DFT results

PET-OMAD-S (machine-learned potential) predicts that rock-salt KCl (Fm-3m) has a mean linear thermal expansion coefficient at 300 K of 40.09 10⁻⁶/K, a mean Grüneisen parameter at 300 K of 1.630, a heat capacity at constant pressure at 300 K of 51.48 J/(mol K) and an entropy at 298.15 K of 84.18 J/(mol K). When it is measured, the linear thermal expansion coefficient is 38 10⁻⁶/K (rock-salt), the Grüneisen parameter is 1.6 (298.15 K, thermodynamic), the heat capacity is 51.3 J/(mol K) (298 K) and the standard entropy is 82.59 J/(mol K) (298.15 K).

PET-OMAD-S (machine-learned potential) predicts that wurtzite BP (P63mc) has a mean linear thermal expansion coefficient at 300 K of 2.397 10⁻⁶/K, a mean Grüneisen parameter at 300 K of 0.540, a heat capacity at constant pressure at 300 K of 30.22 J/(mol K) and an entropy at 298.15 K of 21.70 J/(mol K). Experimentally, BP (F-43m) has a heat capacity of 31.34 J/(mol K) (300 K, handbook value). Experimentally, BP (zincblende, F-43m) has a linear thermal expansion coefficient of 3.65 10⁻⁶/K and a standard entropy of 26.8 J/(mol K) (298.15 K).

PET-OMAD-S (machine-learned potential) gives SnSiC2 (#115) a mean linear thermal expansion coefficient at 300 K of 3.079 10⁻⁶/K, a mean Grüneisen parameter at 300 K of 0.738, a heat capacity at constant pressure at 300 K of 66.08 J/(mol K) and an entropy at 298.15 K of 59.12 J/(mol K).

PBEsol gives zinc-blende SnC (F-43m) a mean linear thermal expansion coefficient at 300 K of 4.121 10⁻⁶/K, a mean Grüneisen parameter at 300 K of 0.866, a heat capacity at constant pressure at 300 K of 37.04 J/(mol K) and an entropy at 298.15 K of 40.32 J/(mol K).

PBE gives Li (Fm-3m) a mean linear thermal expansion coefficient at 300 K of 38.44 10⁻⁶/K, a mean Grüneisen parameter at 300 K of 0.852, a heat capacity at constant pressure at 300 K of 23.63 J/(mol K) and an entropy at 298.15 K of 26.83 J/(mol K). In experiments on Li (Im-3m), the linear thermal expansion coefficient is 46.6 10⁻⁶/K (295 K). In experiments on Li (Na type (bcc), Im-3m), the standard entropy is 29.1 J/(mol K) (298 K). In experiments on Li (bcc, Im-3m), the Grüneisen parameter is 0.9 and the heat capacity is 24.86 J/(mol K) (293 K).

PET-OMAD-S (machine-learned potential) gives CsCl-type ScAg a mean linear thermal expansion coefficient at 300 K of 15.25 10⁻⁶/K, a mean Grüneisen parameter at 300 K of 1.894, a heat capacity at constant pressure at 300 K of 49.28 J/(mol K) and an entropy at 298.15 K of 80.96 J/(mol K).

PBEsol gives LaZn (#221) a mean linear thermal expansion coefficient at 300 K of 11.42 10⁻⁶/K, a mean Grüneisen parameter at 300 K of 1.096, a heat capacity at constant pressure at 300 K of 50.96 J/(mol K) and an entropy at 298.15 K of 95.94 J/(mol K).

PET-OMAD-S (machine-learned potential) predicts that HfZr3Ni4Sn4 (#215) has a mean linear thermal expansion coefficient at 300 K of 8.931 10⁻⁶/K, a mean Grüneisen parameter at 300 K of 1.606, a heat capacity at constant pressure at 300 K of 285.6 J/(mol K) and an entropy at 298.15 K of 385.9 J/(mol K).

PBEsol predicts that zinc-blende CdSe (#216) has a mean linear thermal expansion coefficient at 300 K of 3.867 10⁻⁶/K, a mean Grüneisen parameter at 300 K of 0.428, a heat capacity at constant pressure at 300 K of 48.20 J/(mol K) and an entropy at 298.15 K of 86.22 J/(mol K). When CdSe (P63mc) is measured, the linear thermal expansion coefficient is 3.8 10⁻⁶/K (300 K) and the heat capacity is 11.855 cal/(mol K) (298 K). When CdSe (α, P63mc) is measured, the standard entropy is 86.76 J/(mol K) (298.15 K, low-temperature calorimetry).

PBEsol gives rock-salt SrS (Fm-3m) a mean linear thermal expansion coefficient at 300 K of 13.33 10⁻⁶/K, a mean Grüneisen parameter at 300 K of 1.449, a heat capacity at constant pressure at 300 K of 48.10 J/(mol K) and an entropy at 298.15 K of 67.94 J/(mol K). As measured, SrS (Fm-3m) has a linear thermal expansion coefficient of 14 10⁻⁶/K (rock salt, 298 K), a heat capacity of 48.7 J/(mol K) (298.15 K, evaluated compilation) and a standard entropy of 16.3 cal/(mol K) (298.15 K, low-temperature calorimetry).

PET-OMAD-S (machine-learned potential) predicts that Ta3Mo (#225) has a mean linear thermal expansion coefficient at 300 K of 7.866 10⁻⁶/K, a mean Grüneisen parameter at 300 K of 1.938, a heat capacity at constant pressure at 300 K of 97.56 J/(mol K) and an entropy at 298.15 K of 153.84 J/(mol K).

PET-OMAD-S (machine-learned potential) gives rock-salt NaBr a mean linear thermal expansion coefficient at 300 K of 40.62 10⁻⁶/K, a mean Grüneisen parameter at 300 K of 1.655, a heat capacity at constant pressure at 300 K of 51.54 J/(mol K) and an entropy at 298.15 K of 86.70 J/(mol K). When it is measured, the linear thermal expansion coefficient is 43 10⁻⁶/K (NaCl type), the Grüneisen parameter is 1.55 (NaCl structure, high-temperature limit), the heat capacity is 51.4 J/(mol K) (298.15 K, evaluated compilation) and the standard entropy is 20.1 cal/(mol K) (298 K, heat capacity integration).

PET-OMAD-S (machine-learned potential) gives Na3ScIn2S6 (#12) a mean linear thermal expansion coefficient at 300 K of 19.36 10⁻⁶/K, a mean Grüneisen parameter at 300 K of 1.496, a heat capacity at constant pressure at 300 K of 286.4 J/(mol K) and an entropy at 298.15 K of 378.5 J/(mol K).

PBEsol gives ScAlRh2 (#123) a mean linear thermal expansion coefficient at 300 K of 8.905 10⁻⁶/K, a mean Grüneisen parameter at 300 K of 1.844, a heat capacity at constant pressure at 300 K of 93.00 J/(mol K) and an entropy at 298.15 K of 110.32 J/(mol K).

PBEsol gives Cs2GeH6 (#225) (remark: doubtful) a mean linear thermal expansion coefficient at 300 K of 36.24 10⁻⁶/K, a mean Grüneisen parameter at 300 K of 1.557, a heat capacity at constant pressure at 300 K of 119.88 J/(mol K) and an entropy at 298.15 K of 170.46 J/(mol K).

PET-OMAD-S (machine-learned potential) predicts that Ba-I has a mean linear thermal expansion coefficient at 300 K of 41.75 10⁻⁶/K, a mean Grüneisen parameter at 300 K of 1.215, a heat capacity at constant pressure at 300 K of 25.94 J/(mol K) and an entropy at 298.15 K of 63.06 J/(mol K). When it is measured, the linear thermal expansion coefficient is 19 10⁻⁶/K (mean, mostly over 0-100 C), the Grüneisen parameter is 0.86 (bcc), the heat capacity is 28.1 J/(mol K) (298.15 K, evaluated compilation) and the standard entropy is 62.42 J/(mol K) (single crystal, 298.15 K).

PBEsol gives defect chalcopyrite ZnGa2Se4 (#82) a mean linear thermal expansion coefficient at 300 K of 8.630 10⁻⁶/K, a mean Grüneisen parameter at 300 K of 0.665, a heat capacity at constant pressure at 300 K of 165.90 J/(mol K) and an entropy at 298.15 K of 253.82 J/(mol K). Experimentally, ZnGa2Se4 (phase not stated) has a heat capacity of 166.6 J/(mol K) (300 K, smoothed values).

LDA predicts that CsCl-type CaTl (Pm-3m) has a mean linear thermal expansion coefficient at 300 K of 18.94 10⁻⁶/K, a mean Grüneisen parameter at 300 K of 1.579, a heat capacity at constant pressure at 300 K of 50.62 J/(mol K) and an entropy at 298.15 K of 94.20 J/(mol K).

PET-OMAD-S (machine-learned potential) predicts that O3-LiCoO2 has a mean linear thermal expansion coefficient at 300 K of 12.69 10⁻⁶/K, a mean Grüneisen parameter at 300 K of 1.500, a heat capacity at constant pressure at 300 K of 73.48 J/(mol K) and an entropy at 298.15 K of 52.76 J/(mol K). Experiment gives it a linear thermal expansion coefficient of 13 10⁻⁶/K (polycrystal, 95% dense, 323 to 673 K, dilatometry), a heat capacity of 71.56 J/(mol K) (298.15 K, adiabatic calorimetry) and a standard entropy of 52.44 J/(mol K) (298.15 K, adiabatic calorimetry).

PET-OMAD-S (machine-learned potential) gives B1 HfN a mean linear thermal expansion coefficient at 300 K of 5.451 10⁻⁶/K, a mean Grüneisen parameter at 300 K of 1.510, a heat capacity at constant pressure at 300 K of 39.40 J/(mol K) and an entropy at 298.15 K of 44.50 J/(mol K). As measured, it has a linear thermal expansion coefficient of 6.9 10⁻⁶/K (cubic B1, 273 to 1273 K), a heat capacity of 40.4 J/(mol K) and a standard entropy of 45.2 J/(mol K) (cubic, 298 K).

PET-OMAD-S (machine-learned potential) gives LiAg3Br4 (#221) a mean linear thermal expansion coefficient at 300 K of 31.18 10⁻⁶/K, a mean Grüneisen parameter at 300 K of 2.314, a heat capacity at constant pressure at 300 K of 208.88 J/(mol K) and an entropy at 298.15 K of 401.52 J/(mol K).

LDA predicts that CaO (4 GPa) has a mean linear thermal expansion coefficient at 300 K of 8.935 10⁻⁶/K, a mean Grüneisen parameter at 300 K of 1.475, a heat capacity at constant pressure at 300 K of 41.42 J/(mol K) and an entropy at 298.15 K of 36.56 J/(mol K). In the lab, CaO (Fm-3m) at ambient pressure shows a linear thermal expansion coefficient of 13.8 10⁻⁶/K (273 to 1973 K), a Grüneisen parameter of 1.31, a heat capacity of 42 J/(mol K) (298.15 K, evaluated compilation) and a standard entropy of 40 J/(mol K) (298.15 K).

PBEsol gives YHg (#221) a mean linear thermal expansion coefficient at 300 K of 13.21 10⁻⁶/K, a mean Grüneisen parameter at 300 K of 1.730, a heat capacity at constant pressure at 300 K of 51.48 J/(mol K) and an entropy at 298.15 K of 101.28 J/(mol K).

PBEsol gives Ge a mean linear thermal expansion coefficient at 300 K of 6.282 10⁻⁶/K, a mean Grüneisen parameter at 300 K of 0.756, a heat capacity at constant pressure at 300 K of 23.24 J/(mol K) and an entropy at 298.15 K of 32.39 J/(mol K). As measured, it has a linear thermal expansion coefficient of 5.8 10⁻⁶/K (diamond), a Grüneisen parameter of 0.76 (high-temperature value, thermal expansion), a heat capacity of 22.5 J/(mol K) (diamond, 273 to 373 K) and a standard entropy of 31.09 J/(mol K) (cubic, 298.15 K).